Calculated properties

r2SCAN meta-GGA run on tetragonal HfNiO6Sr2 (No. 123), -2.25% isotropic strain within the (110) plane finished: magnetic moment per atom = 0.00 μB per atom
r2SCAN meta-GGA run on hexagonal Ge3Ti5 (No. 193), at T = 300 K (remark: metallic, and in good metals electrons carry most of the heat; the lattice part leaves out scattering by electrons, so may be too high) finished: Wiedemann–Franz estimate of κe at T = 300 K = 13 W/m-K, a-axis lattice thermal conductivity = 12 W/m-K, κL along b = 12 W/m-K, lattice part of the thermal conductivity along c = 20 W/m-K
HSE06 hybrid DFT run on trigonal Pb2S3Sn (No. 164) finished: calculated band gap = 0.27 eV
r2SCAN+U run on monoclinic NaFe(SO4)F·2H2O (No. 11) finished: paramagnetic Curie–Weiss temperature = -45 K
r2SCAN meta-GGA run on cubic AuCa3Sr (No. 221) finished: E_form = -0.37 eV/atom
r2SCAN+rVV10 run on C24H24Cl6Sb (P-1) finished: σ_abs/V for a small spherical nanoparticle in water at λ = 400–700 nm = 2.5 μm²/μm³, σ_abs/V for a small spherical nanoparticle in water at λ = 700–1350 nm = 0.39 μm²/μm³
r2SCAN+U run on trirutile MnO6Sb2 finished: magnetic moment per atom = 0.00 μB per atom; vs experimental value: MnO6Sb2 (trigonal chiral layered, P321): saturation moment per atom 0.5444 μB (powder, in a saturating field, 2.4 K, pulsed-field magnetisation)
r2SCAN meta-GGA run on Pd13Si2 (P-1), (012) surface finished: electron work function = 4.84 eV
r2SCAN meta-GGA run on tetragonal CrO6V2 (No. 136) finished: average spin moment per Cr atom including induced moments = 2.77 Bohr magnetons, average spin moment per V atom including induced moments = 0.61 Bohr magnetons
r2SCAN shifted to the HSE06 gap run on orthorhombic Na2S5SiTi (No. 36) finished: calculated onset energy in excess of the band gap Eg = 0.28 eV, optical absorption edge at 10 μm⁻¹ (direct transitions only) = 2.96 eV, α_dir(589 nm) = 0.00 per μm, maximum theoretical PV efficiency for a 0.5-micrometer-thick absorber (direct absorption only) = 12.2 %
r2SCAN meta-GGA run on orthorhombic GaLa4OZn (No. 63) finished: absolute value of eQV_zz/h at the gallium nucleus = 14.2 MHz, highest NQR transition frequency for Ga = 7.08 MHz, oxygen electric field gradient (Vzz) = 2.65 ×10²¹ V/m², asymmetry parameter of the electric field gradient at O = 0.00, absolute value of eQV_zz/h at the oxygen nucleus = 1.64 MHz, highest NQR transition frequency for O = 0.493 MHz
r2SCAN meta-GGA run on orthorhombic AlGa2 (No. 65) finished: real part of the dielectric constant at a wavelength of 633 nm = -64, ε2 at 633 nm = 17
r2SCAN meta-GGA run on HfTi5N6 (C2/m) finished: magnetic moment per atom = 0.00 μB per atom
r2SCAN meta-GGA run on monoclinic AlBiCa2O6 (No. 14) finished: Ca-projected mean phonon frequency = 219 cm^-1, Bi-projected mean phonon frequency = 167 cm^-1, Al-projected mean phonon frequency = 368 cm^-1, O-projected mean phonon frequency = 411 cm^-1
HSE06 hybrid DFT run on RbTl2CuO2 (Pnnm) finished: calculated band gap = 1.15 eV
r2SCAN+rVV10 shifted to the HSE06 gap run on monoclinic Br4CsRbZn (No. 11) finished: n(589 nm) at 32° from the a axis = 1.76, RI at 589 nm (along b) = 1.77, n (λ = 589 nm, E at 11° to c) = 1.77
N12 run on L12 NbCo3 (Pm-3m) finished: minimum optical phonon frequency ω_min at the Γ point (imaginary modes negative) = 181.3 cm^-1
r2SCAN+rVV10 run on ScGe(001)/CaSnF6(01-12) finished: minimum distance across the interface d_min = 1.98 Å, interface dipole = -0.53 eV
r2SCAN+rVV10 run on C2/m NbTe2(10-1) on P-43m Cu3VS4(100) finished: minimum distance across the interface d_min = 2.47 Å
r2SCAN meta-GGA run on cubic In3Mg (110) surface (No. 221), terminated by half a plane of In over MgIn finished: direction-averaged surface stress (tensile positive) = 0.4 N/m
DFT (PBEsol) run on tetragonal Ag2CuSbTe4 (100) surface (No. 121), 15.5 Å thick layer finished: electron work function = 4.85 eV
rev-vdW-DF2 run on monoclinic AgCa2PdZn (No. 15) finished: electronic DOS in a window of about ±0.4 eV centered on the Fermi energy = 0.501 states/eV per atom
r2SCAN meta-GGA run on rhombohedral KO2Tb (No. 166) (remark: 4f levels left out) finished: distance to the convex hull = 0.0 meV atom⁻¹, mass density = 5.88 g/cc; vs experimental value: density 5.79 g/cm³ (α-NaFeO2 type, powder, directly measured, not X-ray density)
r2SCAN meta-GGA run on tetragonal AsGaLaRh2 (No. 129) finished: average interband ε₂ between 800 and 2500 nm = 26